Simulation summary

Hg3 Te4 Tl2 (#15) was studied in r2SCANh, where its theoretical band-gap energy equals 1.6 eV. Experiment gives Hg3 Te4 Tl2 (C2/c) an optical gap of 0.9 eV (at an unstated temperature).
lithium tantalate (LiTaO₃) (#2) was studied in hybrid DFT (HSE06), where its theoretical band-gap energy equals 5.9 eV. Measurements on LiTaO3 (R3c) find a band gap of 4.7 eV.
Ca1 Cu1 F6 Mg1 (#15) was studied in r2SCAN+U, where its theoretical band-gap energy equals 2.8 eV.
Within HSE06@PBE, double perovskite Ba2CdWO6 (Fm-3m) is found to have a theoretical band-gap energy of 4.8 eV.